Calculated properties

[r2SCAN + SOC] YLa5N6 (space group No. 12) (remark: The undoped crystal's own electrons and holes change the coefficient by 10 μV/K or more up to 10¹⁸ per cm³ at 300 K, up to 10²⁰ at 600 K and up to 10²⁰ at 900 K, and the second set's often at heavier doping and lower temperature too. Those values, of which some even have their sign reversed, hang on the gap, and on giving electrons and holes the same relaxation time. r2SCAN usually makes a gap too narrow. HSE06 gives these bands a gap of 0.74 eV): Seebeck coefficient at zero doping and 300 K with 1/τ(E) ∝ DOS(E) = -337 uV/K, Seebeck coefficient at zero doping and 600 K with 1/τ(E) ∝ DOS(E) = -242 uV/K, Seebeck coefficient at zero doping and 900 K with 1/τ(E) ∝ DOS(E) = -194 uV/K
[HSE06] lutetium disilicate (Lu2Si2O7) (space group No. 14): electronic dielectric constant = 3.01, index of refraction (n) = 1.74, refractive index anisotropy (Δn) = 0.045, sub-bandgap reflectance = 0.072, electronic polarizability = 13.1 Å³ per formula unit [experiment: Lu2Si2O7 (C2/m): refractive index 1.74 (Ce-doped)]
[r2SCAN] CsAu(IO3)4 (space group C2): E_above_hull = 5 meV/atom, cohesive energy of the solid = 2.86 eV/atom, density = 5.40 g/cm3, ΔE_f with SOC = -0.446 eV/atom
[r2SCAN+rVV10] CsBr(110) grown on TaRuSb(110), lattice match 2: W_sep = 0.548 J m-2, shortest film–substrate distance = 2.76 Å, potential step due to the interface dipole = -2.26 eV
[r2SCAN] Zn2Pt5Mn (space group No. 139): max. atomic-sphere spin moment m_s = 4.15 μB
[r2SCAN] Y2Pt3AgGe4 (space group P-4m2): shortest Pt–Ge bond length = 2.42 Å, shortest Ag–Ge bond length = 2.57 Å, shortest Y–Ge bond length = 3.23 Å
[r2SCAN + SOC] CaLaCuSe2S (space group Cmcm): intrinsic electrical conductivity in the a direction divided by the relaxation time at 900 K = 0.0023 ×10¹⁸ per Ω m s, σ_bb/τ at zero doping and T = 900 K = 0.0011 ×10¹⁸ per Ω m s, intrinsic c-axis conductivity normalised by the relaxation time τ at 900 K = 0.00085 ×10¹⁸ per Ω m s
[r2SCAN+rVV10, with PBEsol+U's ε∞] SnMnTl2Te4 (space group No. 121): ε_s = 30.8
[DD-RSH-CAM+SOC] RhAgCs2Cl6 (space group No. 164), (10-10) in-plane biaxial strain of -1%: computed VBM–CBM gap = 5.02 eV
[r2SCAN+U] LaCuFeO4(O2) (space group P1): highest phonon frequency ω_max = 1188 cm^-1, highest long-wavelength LO phonon frequency ω_LO = 1186 cm^-1, DOS-weighted average phonon frequency ω_av = 337 cm^-1, Θ_D from the first moment of the phonon DOS = 646 K, largest gap in the vibrational density of states (VDOS) = 487 cm^-1, zero-point vibrational energy = 62.6 meV/atom
[LDA] cubic titanium disulphide, under biaxial strain of -2.25% in the (110) plane, other dimensions fixed: computed VBM–CBM gap = 0.00 eV [experiment: unstrained TiS2 (C6 (CdI2 type), P-3m1): optical gap 0.7 eV (298 K, near-stoichiometric, slightly Ti-rich)]
[r2SCAN] Ti3Mn2 (space group P4/mmm): interband part of Im ε(ω) at a photon energy of 0.5 eV = 84, interband part of Im ε(ω) at a photon energy of 0.75 eV = 46, interband part of Im ε(ω) at a photon energy of 1 eV = 32, interband part of Im ε(ω) at a photon energy of 1.25 eV = 26, interband part of Im ε(ω) at a photon energy of 1.5 eV = 22, interband part of Im ε(ω) at a photon energy of 2 eV = 17
[r2SCAN] stannic fluoride (SnF4) (space group No. 88): bandgap pressure coefficient α_P = 65.4 meV/GPa, computed band gap volume deformation potential = -4.21 eV, computed derivative of the smallest direct gap with respect to ln V = -4.96 eV, modulus of hydrostatic compression = 64.4 GPa
[the RPA on the volume (on r2SCAN's orbitals)] trithorium tetranitride (Th3N4) (space group No. 166): RPA equilibrium volume = 16.96 Å³/atom [experiment: volume 16.96 Å³/atom (diffraction)]
[r2SCAN] MnFe (space group Pmma): optical absorption per unit volume of a small spherical particle in water between 400 and 700 nm = 13 μm²/μm³, optical absorption per unit volume of a small spherical particle in water between 700 and 1350 nm = 5.2 μm²/μm³
[RPBE] ThRu2Si (space group Cmcm), (010) surface: RPBE E_ads(N2, molecular) = -0.86 eV
[r2SCAN + SOC] GaNiCo2Sc4 (space group No. 166): magnetocrystalline anisotropy coefficient = 0.026 MJ/m³, MCA energy = 0.0072 meV per magnetic atom, spin magnetization μ₀M = 0.16 T
[r2SCAN] Au2Ta9 (space group No. 139): formation energy from the elements = -0.02 eV/atom
[r2SCAN] hocartite (SnFeAg2S4): mean combined spin moment of each Fe atom and the polarization it induces = 4 μB
[vdW-DF] magnesium telluride (MgTe) (space group No. 166), -1% [11-20] uniaxial strain: strain-induced change in total energy = 0.320 meV/atom, uniaxial stress σ (positive in tension) = -0.321 GPa
[r2SCAN] ZnSiO3 (space group Pbca): bandgap pressure coefficient α_P = 20.6 meV/GPa, computed band gap volume deformation potential = -1.30 eV, computed derivative of the smallest direct gap with respect to ln V = -1.31 eV, modulus of hydrostatic compression = 62.9 GPa [experiment: ZnSiO3 (ilmenite): bulk modulus 216 GPa (K' assumed 4, static compression XRD)]
[r2SCAN, quasi-harmonic to first order] InHo (space group No. 221): mean linear thermal expansion coefficient at 300 K from r2SCAN = 15.0 ppm/K, r2SCAN average linear TEC in the range 300–1000 K = 15.5 ppm/K, average Grüneisen parameter at 300 K (r2SCAN) = 1.76, r2SCAN thermal pressure coefficient at 300 K = 2.81 MPa/K
[r2SCAN+U] Ba2NiP2O8 (space group No. 14): O 2p electron count per atom (filled states) = 5.2, O 2p-band center vs. VBM (occupied states) = -2.59 eV
[r2SCAN] NiMgLaN2 (space group No. 59): density = 5.18 g/cm3, cohesive energy of the solid = 4.86 eV/atom, DOS at the Fermi level = 0.318 per eV per atom
[r2SCAN] AlGe4 (space group No. 25): average volume per atom = 22.6 Å³/atom
[r2SCAN+rVV10] Hf5Te4(100) grown on Ca2SiO4(010) (remark: this method failed a lab check: work of separation): W_sep = 0.747 J m-2
[r2SCAN] Pt7Pd2La3 (space group No. 166): interband part of Im ε(ω) at a photon energy of 0.5 eV = 75, interband part of Im ε(ω) at a photon energy of 0.75 eV = 41, interband part of Im ε(ω) at a photon energy of 1 eV = 32, interband part of Im ε(ω) at a photon energy of 1.25 eV = 28, interband part of Im ε(ω) at a photon energy of 1.5 eV = 34, interband part of Im ε(ω) at a photon energy of 2 eV = 24
[r2SCAN+rVV10] P63/mmc MoS2(0001) on Fm-3m PbS(111): W_sep = 0.26 J m-2, shortest film–substrate distance = 3.29 Å, potential step due to the interface dipole = 0.55 eV
[r2SCAN] RhU2Si3 (space group No. 191): magnetic moment per atom = 0.00 μB/atom
[r2SCAN] Zn3W4Zr2C3 (space group No. 15): density of states at the Fermi energy = 0.38 per eV per atom
[r2SCAN + SOC] ZnCu2GeTe2S2 (space group No. 5), electrons (remark: The undoped crystal's own electrons and holes change the coefficient by 10 μV/K or more up to 10¹⁸ per cm³ at 600 K and up to 10¹⁹ at 900 K, and the second set's often at heavier doping and lower temperature too. Those values hang on the gap, and on giving electrons and holes the same relaxation time. r2SCAN usually makes a gap too narrow. HSE06 gives these bands a gap of 0.93 eV): Seebeck coefficient at 600 K and a carrier concentration of 1e+18 cm⁻³ = -264 uV/K, Seebeck coefficient at 600 K and a carrier concentration of 1e+19 cm⁻³ = -290 uV/K, Seebeck coefficient at 600 K and a carrier concentration of 1e+20 cm⁻³ = -137 uV/K, Seebeck coefficient at 600 K and a carrier concentration of 1e+21 cm⁻³ = -50 uV/K
[r2SCAN+rVV10] GeBi2Se4 (space group No. 166), pressurized to 1.5 GPa: average volume per atom = 26.1 Å³/atom